Formula; Space group; Functional; Result; experimental value
high-temperature LaIr₂Si₂; -; r2SCAN; "superconducting energy gap 0.37 meV; superconducting gap spread 41 %; London length λL 63 nm; coherence length 160 nm; γ (with electron-phonon mass enhancement) 10 mJ/(K² mol of formula units); total density of states at EF (spin up + spin down) 0.53 per eV per atom"; Sommerfeld coefficient 8.1 mJ/(mol K²) (from the heat capacity, on a polycrystal)
AlB2-type NbB2; P6/mmm; r2SCAN; "superconducting energy gap 2.0 meV; superconducting gap spread 50 %; London length λL 31 nm; coherence length 53 nm; γ (with electron-phonon mass enhancement) 4.2 mJ/(K² mol of formula units); total density of states at EF (spin up + spin down) 0.33 per eV per atom"; Sommerfeld coefficient 2.361 mJ/(mol K²)
β-WB; Cmcm; PBEsol with spin–orbit coupling; "superconducting energy gap 0.91 meV; superconducting gap spread 46 %; London length λL 36 nm; coherence length 95 nm; γ (with electron-phonon mass enhancement) 3.3 mJ/(K² mol of formula units); total density of states at EF (spin up + spin down) 0.42 per eV per atom"; WB (I41/amd): Sommerfeld coefficient 2.12 mJ/(mol K²)
tetragonal LuNi₂B₂C; I4/mmm; r2SCAN; "superconducting energy gap 3.3 meV; superconducting gap spread 83 %; London length λL 60 nm; coherence length 12 nm; γ (with electron-phonon mass enhancement) 18 mJ/(K² mol of formula units); total density of states at EF (spin up + spin down) 0.58 per eV per atom"; Sommerfeld coefficient 20.58 mJ/(mol K²) (at low temperatures, by heat capacity in 9 T, on a polycrystal)
Nb₂InC MAX phase; -; r2SCAN; "superconducting energy gap 0.050 meV; London length λL 55 nm; coherence length 1500 nm; γ (with electron-phonon mass enhancement) 5.7 mJ/(K² mol of formula units); total density of states at EF (spin up + spin down) 0.43 per eV per atom; unscreened plasma frequency 4.2 eV"; Sommerfeld coefficient 12.6 mJ/(mol K²) (polycrystal, low-temperature heat capacity)
tetragonal LaNi₂P₂; I4/mmm; r2SCAN; "superconducting energy gap 0.72 meV; superconducting gap spread 70 %; London length λL 58 nm; coherence length 75 nm; γ (with electron-phonon mass enhancement) 12 mJ/(K² mol of formula units); total density of states at EF (spin up + spin down) 0.61 per eV per atom"; Sommerfeld coefficient 7.4 mJ/(mol K²) (at low temperatures, from the heat capacity, on a polycrystal)
alpha-Hf; -; r2SCAN; "superconducting energy gap 0.029 meV; London length λL 54 nm; coherence length 2600 nm; γ (with electron-phonon mass enhancement) 2.0 mJ/(K² mol of formula units); total density of states at EF (spin up + spin down) 0.60 per eV per atom; unscreened plasma frequency 4.3 eV"; Sommerfeld coefficient 2.21 mJ/(mol K²) (α, A3)
Ir3Ge7-type Mo₃Sb₇; -; PBEsol with spin–orbit coupling; "superconducting energy gap 1.2 meV; superconducting gap spread 14 %; London length λL 140 nm; coherence length 17 nm; γ (with electron-phonon mass enhancement) 44 mJ/(K² mol of formula units); total density of states at EF (spin up + spin down) 0.99 per eV per atom"; Sommerfeld coefficient 31.8 mJ/(mol K²) (in the slightly tetragonal phase below 53 K, from 2.8 to 7.7 K, by heat capacity, on a single crystal)
tetragonal LaRhGe₃; I4mm; r2SCAN; "superconducting energy gap 0.022 meV; London length λL 57 nm; coherence length 4300 nm; γ (with electron-phonon mass enhancement) 5.3 mJ/(K² mol of formula units); total density of states at EF (spin up + spin down) 0.33 per eV per atom; unscreened plasma frequency 4.0 eV"; Sommerfeld coefficient 4.92 mJ/(mol K²) (by heat capacity, on a single crystal)
cubic Nb₃Sb; Pm3̄n; r2SCAN; "superconducting energy gap 0.018 meV; London length λL 97 nm; coherence length 3100 nm; γ (with electron-phonon mass enhancement) 4.0 mJ/(K² mol of formula units); total density of states at EF (spin up + spin down) 0.31 per eV per atom; unscreened plasma frequency 2.4 eV"; Sommerfeld coefficient 4.4 mJ/(mol K²) (A15, heat capacity)
rock-salt ScS; -; r2SCAN; "superconducting energy gap 1.4 meV; superconducting gap spread 54 %; London length λL 40 nm; coherence length 62 nm; γ (with electron-phonon mass enhancement) 4.6 mJ/(K² mol of formula units); total density of states at EF (spin up + spin down) 0.51 per eV per atom"; Sommerfeld coefficient 5.16 mJ/(mol K²) (below 9 K, from the specific heat, on a polycrystal)
orthorhombic IrGe; Pnma; PBEsol with spin–orbit coupling; "superconducting energy gap 0.55 meV; superconducting gap spread 66 %; London length λL 59 nm; coherence length 97 nm; γ (with electron-phonon mass enhancement) 4.9 mJ/(K² mol of formula units); total density of states at EF (spin up + spin down) 0.58 per eV per atom"; Sommerfeld coefficient 3.52 mJ/(mol K²) (below 6 K, from the heat capacity, on a polycrystal)